Calculated properties

Task: estimate the r2SCAN+D3(BJ) result for 1T-vanadium disulfide ([112̄0], [0001] shear strain component = +2.25%).
Answer: frequency of the lowest Γ-point optical mode (negative values denote imaginary frequencies) 137.1 1/cm

Q: What does r²SCAN give for MnFe₃Al₄ (P4/mmm, #123)?
A: The C11 is 316 GPa, the C12 is 1.7 GPa, the C13 is 84.3 GPa, the C33 is 201 GPa, the C44 is 103 GPa and the C66 is 19.3 GPa.

Q: What does rev-vdW-DF2 give for LiO8 (Cm) (at 1.5 GPa)?
A: The cell volume per atom is 10.2 Å³/atom.

Q: What does r²SCAN give for In₂Ga₃NAs₄ (R3m, #160) (under biaxial strain of +3% in the (0001) plane, other dimensions fixed)?
A: The frequency of the lowest Γ-point optical mode (negative values denote imaginary frequencies) is 38.04 1/cm.

Task: estimate the r²SCAN result for MnPd₆Sn (P4/mmm, #123).
Answer: CIELAB lightness 82, a* coordinate in CIELAB color space -2, CIE 1976 b* coordinate 1 and CIELAB chroma C* 2

Q: What does r²SCAN give for SrGaSbO (P6₃mc, #186)?
A: The EFG tensor eigenvalue Vzz for O is 6.14 ×10²¹ V/m², the asymmetry parameter of the electric field gradient at O is 0.00, the abs(CQ) for O is 3.80 MHz and the highest pure quadrupole resonance frequency of oxygen is 1.14 MHz.

Q: What does r²SCAN give for AgPbRhF6 (P42nm)?
A: The ΔEf is -1.91 eV per atom.

Q: What does r2SCAN+rVV10 and r2SCAN give for Sr₂MgBiP (Cmc2₁, #36)?
A: The frequency ω of the strongest infrared-active mode is 194 1/cm, the absolute infrared intensity of the most intense band is 436 km/mol, the total intensity of the IR-active modes is 1906 km/mol and the highest LO frequency of the IR-active modes is 298 1/cm.

Task: estimate the r²SCAN result for K₄MgU₃N₈ (R3̄m, #166).
Answer: EFG tensor eigenvalue Vzz for Mg 1.19 ×10²¹ V/m², asymmetry parameter of the electric field gradient at Mg 0.00, abs(CQ) for Mg 5.71 MHz, highest pure quadrupole resonance frequency of magnesium 1.71 MHz, EFG tensor eigenvalue Vzz for U 77.9 ×10²¹ V/m² and asymmetry parameter of the electric field gradient at U 0.68

Q: What does mBEEF give for calcium substituting for strontium in Sr₂PtNSb (P4/mmm, #123) (substitution level 1/12)?
A: The near-Fermi-level density of states (DOS, window half-width ≈ 0.4 eV) is 0.264 states/eV per atom.

Task: estimate the r2SCAN with HSE06 band edges result for aluminum substituting for titanium in TiGe₂O₆ (C2/c, #15).
Answer: acceptor level (0/-) above Ev 1.71 eV and acceptor level (0/-) below Ec 3.42 eV

Task: estimate the r²SCAN result for Mg14ZnAl (Amm2).
Answer: unscreened Drude plasma frequency ħω_p 6.13 eV, minimum unscreened plasma energy over polarizations 6.04 eV, position of the lowest plasmon resonance 11.28 eV, LSPR quality factor −ε′/ε″ (λ = 633 nm) 3.0, solar-weighted absorptance of an optically thick sample 11 % and luminous transmittance of a 10 nm thick film 21 %

Task: estimate the sX-LDA result for Sn₂HfSiO₆ (R3, #146).
Answer: calculated Eg^dir 3.759 eV and harmonic average of the effective mass of holes over crystal directions 0.441 m_e

Q: What does r2SCAN + spin-orbit coupling give for electrons in LiSr₃NbO₆ (R3̄c, #167)?
A: The Seebeck coefficient at 600 K and a carrier concentration of 1e+18 cm⁻³ is -747 μV K⁻¹, the Seebeck coefficient at 600 K and a carrier concentration of 1e+19 cm⁻³ is -548 μV K⁻¹, the Seebeck coefficient at 600 K and a carrier concentration of 1e+20 cm⁻³ is -351 μV K⁻¹ and the Seebeck coefficient at 600 K and a carrier concentration of 1e+21 cm⁻³ is -156 μV K⁻¹.

Q: What does G0W0 with the Bethe-Salpeter equation (from r2SCAN) give for ZrSnO₄ (P2/c, #13)?
A: The lowest G₀W₀-BSE excitation energy at Q = 0 is 5.25 eV and the calculated binding energy of the exciton associated with the optical gap is 0.55 eV.

Task: estimate the r2SCAN+rVV10 result for RbNpI2Br6 (P-1).
Answer: energy above the convex hull 77 meV per atom, cohesion energy 2.94 eV per atom, mass density 4.70 g cm⁻³ and heat of formation with spin-orbit effects included -1.192 eV per atom

Task: estimate the r²SCAN result for Nb₂PtZn (Pmmm, #47).
Answer: number of 4d electrons per niobium atom in filled states 4.5, niobium 4d band centre (filled states only, Fermi level at zero) -2.33 eV, number of 5d electrons per platinum atom in filled states 8.8, platinum 5d band centre (filled states only, Fermi level at zero) -4.25 eV, number of 3d electrons per zinc atom in filled states 9.9 and zinc 3d band centre (filled states only, Fermi level at zero) -7.41 eV

Q: What does r²SCAN give for Mg₂IrSn (P6₃/mmc, #194)?
A: The incompressibility is 103 GPa.

Q: What does r2SCAN+rVV10 give for C10H7F3N2O2 (P21)?
A: The calculated Eg (direct) is 2.91 eV.

Q: What does HSE give for YbNb(BO₃)₂ (R3̄, #148)?
A: The calculated spin-resolved band gap (one channel) is 5.95 eV.

Q: What does r2SCAN+rVV10 give for Gd(NO₃)(OH)₂ (P2₁, #4)?
A: The ratio of bulk to shear moduli (K/G) is 1.78, the longitudinal sound velocity is 4.64 km s⁻¹, the shear-wave speed cs is 2.63 km s⁻¹, the mean sound speed is 2.93 km s⁻¹, the Debye temperature is 407 K and the minimal lattice thermal conductivity (k_min) is 1.2 W m⁻¹ K⁻¹.

Q: What does GGA-PBEsol give for CsK₃Ac₄Cl₁₆ (R3̄m, #166)?
A: The cell volume per atom is 31.0 Å³/atom.

Task: estimate the r2SCAN+U result for hexagonal delafossite silver ferrite (remark: without LO-TO splitting).
Answer: highest-frequency Γ mode without LO–TO splitting 665 1/cm
Measurements on AgFeO2 (3R delafossite, R-3m) find a highest zone-centre phonon of 645 cm⁻¹ (single crystal, 300 K, Raman spectroscopy).

Q: What does r2SCAN + spin-orbit coupling give for electrons in Sn(NH2)2F2 (C2/m)?
A: The maximum S²σ/τ at 300 K is 2.8 ×10¹⁰ W/(m K² s), the maximum S²σ/τ at 600 K is 7.8 ×10¹⁰ W/(m K² s) and the maximum S²σ/τ at 900 K is 14 ×10¹⁰ W/(m K² s).